Simulation summary

Q: What does DFT-PBEsol give for Al3AsSb2 (Cm) (on the lattice of Ga3AsSb2)?
A: The mean distance to the nearest neighbour is 2.712 Å and the mean distance from the Al site to its first shell of neighbours is 2.956 Å.

Q: What does r2SCAN+rVV10 give for cubic ZrIr3(100) on a tetragonal WSi2(001) substrate?
A: The work of separation is 5.90 J/m², the shortest distance across is 2.25 Å and the contact potential is 0.51 eV.

Task: estimate the HSE12s result for orthorhombic BaMg5Pt2 (Immm, #71).
Answer: density of states within about 0.2 eV of the Fermi level 0.472 states/eV per atom

Task: estimate the DFT-r2SCAN result for tetragonal Ga2O6Se (P4_2/mnm, #136).
Answer: distance to the next valence band 0.38 eV

Q: What does r2SCAN+rVV10 with HSE06 band edges give for a C_S center in 2H-S2W (P6_3/mmc, #194) (under the most favorable growth conditions for the defect) (remark: further charges may be stable)?
A: The formation energy with Fermi level in mid gap is 2.50 eV.

Task: estimate the SG4 result for cubic Cs3HO4Se (P-43m, #215).
Answer: lowest optical phonon at the zone centre (negative if imaginary) 27.92 cm⁻¹, mean electronic relative permittivity 2.736, long-wavelength refractive index (mean over directions) 1.654 and birefringence (extraordinary less ordinary index) 0.000

Task: estimate the DFT-HSE06 result for a Pb_Ir center in rhombohedral B2IrO6Rh (R-3, #148) (1/4 substitution) (remark: doubtful: it includes the strain energy of another functional's geometry).
Answer: substitution energy 1.2 eV

Task: estimate the r2SCAN with HSE06 band edges result for an O_As center in wurtzite AsGa (P6_3mc, #186) (remark: further charges may be stable).
Answer: zero phonon line (hole capture at charge -1) 0.83 eV, relaxation energy (hole capture at charge -1) 0.18 eV, mean phonon energy (hole capture at charge -1) 29 meV, classical barrier to nonradiative capture (hole capture at charge -1) 0.57 eV, emission peak if radiative (hole capture at charge -1) 0.65 eV and emission width at 300 K (hole capture at charge -1) 0.24 eV

Q: What does DFT-r2SCAN give for Ni8Ge2As (Immm)?
A: The plasma frequency is 3.41 eV, the rms Fermi velocity is 3.25 ×10⁵ m/s, the resistivity times mean free path is 15.2 ×10⁻¹⁶ Ω m², the lowest plasma frequency is 2.75 eV, the highest plasma frequency is 3.82 eV and the resistivity times mean free path along best axis is 11.5 ×10⁻¹⁶ Ω m².

Task: estimate the r2SCAN+rVV10 result for orthorhombic Br2Na5S4Sb (Amm2, #38).
Answer: electron density of states mass 1.2 m_e, effective density of conduction states at 300 K 3.4e+19 per cm³, distance to the next conduction band 1.85 eV, hole mass 2.0 m_e, hole density of states mass 2.8 m_e and effective density of valence states at 300 K 1.2e+20 per cm³

Q: What does HSE06 + SOC give for electrons in MgCd2O3 (Cc)?
A: The Seebeck coefficient at 300 K (doping 1e+18 per cm³) is -324 μV/K, the Seebeck coefficient at 300 K (doping 1e+19 per cm³) is -144 μV/K and the Seebeck coefficient at 300 K (doping 1e+20 per cm³) is -39 μV/K.

Task: estimate the r2SCAN+rVV10 result for orthorhombic C8H12B2N4O5 (P2_12_12, #18).
Answer: electrons per atom (filled shells, O 2p) 5.0, band centre from the valence band top (filled shells, O 2p) -3.30 eV, electrons per atom (filled shells, N 2p) 3.7 and band centre from the valence band top (filled shells, N 2p) -3.66 eV

Q: What does DFT-r2SCAN give for BaIrAl3 (Pm-3m)?
A: The states at Fermi level with spin-orbit coupling is 0.18 per eV per atom.

Q: What does r2SCAN + SOC give for orthorhombic KO6SV (P2_12_12_1, #19)?
A: The valence spin splitting is 3 meV and the conduction spin splitting is 0.00 meV.

Task: estimate the DFT-r2SCAN result for tetragonal CaGePRu2 (I4mm, #107).
Answer: field gradient Vzz (Ca) -2.90 ×10²¹ V/m², field gradient's asymmetry (Ca) 0.00, quadrupole coupling size (Ca) 2.86 MHz, highest NQR line (Ca) 0.614 MHz, field gradient Vzz (Ru) 4.86 ×10²¹ V/m² and field gradient's asymmetry (Ru) 0.24

Q: What does r2SCAN+rVV10 give for cubic As3Au3Ba (Pm-3n, #223)?
A: The electrons per atom (filled shells, Ba 5p) is 6.0, the band centre from the Fermi level (filled shells, Ba 5p) is -14.28 eV, the electrons per atom (filled shells, Au 5d) is 9.5, the band centre from the Fermi level (filled shells, Au 5d) is -5.07 eV, the electrons per atom (filled shells, As 4s) is 1.8 and the band centre from the Fermi level (filled shells, As 4s) is -11.14 eV.

Q: What does r2SCAN+U give for triclinic FeGeLa2O6 (P-1, #2)?
A: The elastic constant (C44) is 65.8 GPa, the elastic constant (C55) is 61.1 GPa, the elastic constant (C66) is 62.4 GPa, the elastic constant (C14) is -9.8 GPa, the elastic constant (C15) is -17.9 GPa and the elastic constant (C16) is 0.6 GPa.

Q: What does DFT-r2SCAN give for AuF4 (Fdd2)?
A: The electrons per atom (filled shells, Au 5d) is 8.3, the band centre from the valence band top (filled shells, Au 5d) is -4.32 eV, the electrons per atom (filled shells, F 2p) is 5.5 and the band centre from the valence band top (filled shells, F 2p) is -2.82 eV.

Q: What does DFT-r2SCAN give for the Si(111)–WB2 interface?
A: The interface energy is 1.53 J/m².

Task: estimate the DFT-r2SCAN result for rhombohedral Mg2O3Zr (R-3, #148).
Answer: density 4.79 g/cm³, energy above competing phases 166 meV/atom, cohesive energy 5.72 eV/atom and states at Fermi level 0.29 per eV per atom

Q: What does r2SCAN+U give for tetragonal Bi2CuO4 (I4/mmm, #139)?
A: The mean Bader basin volume (Bi) is 17.0 Å³, the mean Bader basin volume (Cu) is 11.8 Å³ and the mean Bader basin volume (O) is 12.6 Å³.

Q: What does r2SCAN + SOC give for orthorhombic S3Sb4Se3 (Pmc2_1, #26) (remark: The undoped crystal's own electrons and holes change the coefficient by 10 μV/K or more up to 10¹⁸ per cm³ at 900 K, and the second set's often at heavier doping and lower temperature too. Those values hang on the gap, and on giving electrons and holes the same relaxation time. r2SCAN usually makes a gap too narrow. HSE06 gives these bands a gap of 1.40 eV)?
A: The undoped conductivity over relaxation time (600 K) is 0.00027 ×10¹⁸ per Ω m s and the undoped conductivity over relaxation time (900 K) is 0.016 ×10¹⁸ per Ω m s.

Q: What does DFT-r2SCAN give for CuIn5S8 thiospinel?
A: The bulk over shear modulus is 2.66, the longitudinal sound speed is 4.89 km/s, the transverse sound speed is 2.45 km/s, the mean sound speed is 2.74 km/s, the Debye temperature is 291 K and the minimum lattice thermal conductivity is 0.69 W/(m K).

Q: What does DFT-r2SCAN give for hexagonal AlCe3S7Zn (P6_3, #173)?
A: The mean Bader basin volume (Ce) is 20.2 Å³, the mean Bader basin volume (Zn) is 12.9 Å³, the mean Bader basin volume (Al) is 5.0 Å³ and the mean Bader basin volume (S) is 27.9 Å³.

Q: What does DFT-r2SCAN give for rhombohedral Ag4Ca2MgSr (R-3m, #166)?
A: The shear modulus is 9.0 GPa, the Young's modulus is 24.7 GPa, the Poisson ratio is 0.37, the density is 5.19 g/cm³, the hydrostatic bulk modulus is 27.1 GPa and the universal anisotropy index is 0.68.

Task: estimate the DFT-r2SCAN result for orthorhombic Rh3Sn5Tb2 (Cmc2_1, #36).
Answer: resistivity times mean free path along worst axis 96.2 ×10⁻¹⁶ Ω m²

Q: What does DFT-r2SCAN give for tetragonal B2Nb2Ru5V (P4/mbm, #127)?
A: The resistivity times mean free path along worst axis is 79.4 ×10⁻¹⁶ Ω m².

Q: What does r2SCAN with HSE06 band edges give for a V_Zr center in tetragonal BaO3Zr (I4/mcm, #140)?
A: The unpaired electrons (charge +3) is 1, the unpaired electrons (charge +2) is 0.00, the unpaired electrons (charge +1) is 1, the unpaired electrons (charge 0) is 0.00 and the unpaired electrons (charge -4) is 0.00.

Q: What does HSE06+D3 give for monoclinic Se3Zr (P2_1/m, #11) (-0.8% [001] uniaxial strain)?
A: The lattice constant a is 5.402 Å, the lattice constant b is 3.749 Å, the lattice constant c is 9.565 Å, the density is 5.668 g/cm³, the mean distance to the nearest neighbour is 2.528 Å and the shortest distance from Zr to its first shell of neighbours is 2.723 Å.
Experiment gives Se3Zr (P21/m) a = 5.411, b = 3.749, c = 9.44 Å (on the paper's own axes).

Task: estimate the r2SCAN+D4 result for monoclinic Al2Te3 (P2_1/c, #14).
Answer: density 4.30 g/cm³ and energy above competing phases -21 meV/atom
When Al2Te3 (hexagonal) is measured, the density is 4.5 g/cm³ (298 K).

Task: estimate the DFT-r2SCAN result for the Ti(2p) photoemission peak of orthorhombic BTi (Pnma, #62) (reference: titanium, in space group 194).
Answer: binding energy from the Fermi level 453.42 eV, binding energy shift -0.38 eV, initial state part of the shift -0.61 eV and screening part of the shift 0.23 eV

Task: estimate the r2SCAN with HSE06 band edges result for interstitial Co in YCoO3 (Pnma) (in equilibrium with the phases into which the crystal would decompose) (remark: further charges may be stable).
Answer: formation energy with Fermi level at valence band top (charge +1) 3.24 eV